Crystal & Space group & Case & Theory & Longitudinal sound speed in the polycrystalline material [km s⁻¹] & Polycrystalline shear wave velocity [km s⁻¹] & Elastic-constant Debye temperature TD [K] & expt. \\
\hline
alpha-MgH2 & - & +2.25% [001]/[100] shear strain & DFT (PBEsol) & 8.085 & 4.730 & 724.3 & - \\
Ga4AsPSb2 & Pm, No. 6 & - & DFT (PBE) & 4.455 & 2.616 & 291.8 & - \\
ordered CdS0.5Se0.5 & P-4m2, No. 115 & -2.4% equibiaxial strain in (001) & DFT (PBEsol) & 3.879 & 1.696 & 192.3 & - \\
ScNaK2F6 & Fm-3m, No. 225 & at the lattice parameters of K2NaAlF6 & CHGNet 0.3.0 (machine-learned potential) & 6.295 & 3.203 & 442.9 & - \\
B4SbP3 & P-43m, No. 215 & - & DFT (PBEsol) & 8.864 & 5.663 & 788.4 & - \\
metacinnabar (HgS) & - & at 3 GPa & DFT (PBEsol) & 3.408 & 1.285 & 149.6 & HgS (cinnabar, P3121) at ambient pressure: longitudinal speed of sound = 2.4 km/s, transverse speed of sound = 1.27 km/s; HgS (phase not stated) at ambient pressure: Debye temperature = 152 K (calorimetric, extrapolated to 0 K) \\
CuS2 & Pa-3, No. 205 & - & PET-OMAD-S (machine-learned potential) & 5.376 & 2.558 & 343.8 & Debye temperature = 388 K (calorimetric, low-temperature specific heat) \\
alpha-Ge & - & at 3 GPa & PET-OMAD-S (machine-learned potential) & 4.873 & 2.700 & 320.3 & Ge (Fd-3m) at ambient pressure: longitudinal speed of sound = 5.32 km/s; Ge (cubic, Fd-3m) at ambient pressure: transverse speed of sound = 3.207 km/s (0 K); Ge (diamond, Fd-3m) at ambient pressure: Debye temperature = 370 K \\
RhMoNbTi & F-43m, No. 216 & - & SevenNet-0 (machine-learned potential) & 5.262 & 1.780 & 239.7 & - \\
Ti3NbH8 & Pm-3m & - & DFT (PBEsol) & 6.046 & 1.402 & 247.3 & - \\
La4P3Se & Pm-3m, No. 221 & - & DFT (PBEsol) & 5.023 & 2.867 & 317.1 & - \\
rock salt RbBr & - & - & PET-OMAD-S (machine-learned potential) & 2.506 & 1.408 & 136.3 & longitudinal speed of sound = 2.59 km/s (at 298 K), transverse speed of sound = 1.387 km/s (rock salt, single crystal, 295 K, Hill average of single-crystal constants, ultrasonic pulse), Debye temperature = 131 K (calorimetric, low-temperature limit) \\
ordered AlAs0.5Sb0.5 & P-4m2, No. 115 & +1.5% equibiaxial strain in (001) & DFT (PBEsol) & 5.077 & 2.897 & 322.4 & - \\
B2AsSb & R3m, No. 160 & [0001] axis strained uniaxially by +0.75% & DFT (PBEsol) & 6.599 & 4.188 & 546.5 & - \\
cubic ZnTe & - & - & DFT (PBEsol) & 3.814 & 2.054 & 224.9 & longitudinal speed of sound = 3.8 km/s (298 K), Debye temperature = 223 K \\
AlPtLi2 & F-43m, No. 216 & - & PET-OMAD-S (machine-learned potential) & 4.336 & 2.278 & 319.0 & - \\
NiMo3 & Pm-3m, No. 221 & - & PET-OMAD-S (machine-learned potential) & 5.733 & 2.440 & 340.5 & - \\
HgTe & F-43m & at 8 GPa & DFT (PBEsol) & 3.205 & 1.021 & 111.1 & HgTe (F-43m) at ambient pressure: longitudinal speed of sound = 2.76 km/s (298 K), Debye temperature = 142.8 K (from elastic constants, limit T to 0 K) \\
B3PAsSb & Imm2, No. 44 & - & DFT (PBEsol) & 7.564 & 4.789 & 647.3 & - \\
WV & Pm-3m, No. 221 & - & DFT (PBEsol) & 5.108 & 2.258 & 313.5 & - \\
rock salt YN & Fm-3m, No. 225 & - & DFT (PBEsol) & 7.576 & 4.645 & 628.8 & - \\
Mo6SiGe & Pm-3 & - & DFT (LDA) & 6.788 & 3.722 & 509.3 & - \\
GeCSi14 & Pm, No. 6 & - & MACE-MPA-0 (machine-learned potential) & 7.325 & 4.183 & 516.2 & - \\
Zn3V & Pm-3m, No. 221 & at 8 GPa & PET-OMAD-S (machine-learned potential) & 5.828 & 3.137 & 448.7 & - \\
InCu2Hf & Fm-3m, No. 225 & - & PET-OMAD-S (machine-learned potential) & 4.147 & 2.091 & 278.4 & - \\
A15 V3Ge & - & - & PET-OMAD-S (machine-learned potential) & 6.103 & 3.129 & 443.8 & Debye temperature = 487 K (single crystal, from elastic constants, ultrasonic pulse) \\
TaRuBa2O6 & Fm-3m, No. 225 & - & DFT (PBEsol) & 6.173 & 3.403 & 479.7 & - \\
rock salt NaF & - & - & DFT (PBEsol) & 5.712 & 3.364 & 477.9 & longitudinal speed of sound = 5.66 km/s (rock salt, polycrystal), transverse speed of sound = 3.34 km/s (rock salt, polycrystal), Debye temperature = 491.5 K (from elastic constants, ultrasonic elastic constants at low temperature) \\
zinc blende BP & - & [111] axis strained uniaxially by +1.2% & DFT (PBEsol) & 11.27 & 7.358 & 1059 & unstrained BP (F-43m): Debye temperature = 982 K \\
ordered Ge0.5Si0.5C & P-4m2, No. 115 & [001] axis strained uniaxially by +1% & DFT (PBEsol) & 9.526 & 5.983 & 878.2 & - \\
cuprite (Cu2O) & - & - & PBE+U & 4.217 & 0.695 & 99.07 & longitudinal speed of sound = 4.5 km/s (single crystal), Debye temperature = 188 K (cuprite, 298 K) \\
AlRhLi2 & F-43m, No. 216 & - & PET-OMAD-S (machine-learned potential) & 5.456 & 2.906 & 410.5 & - \\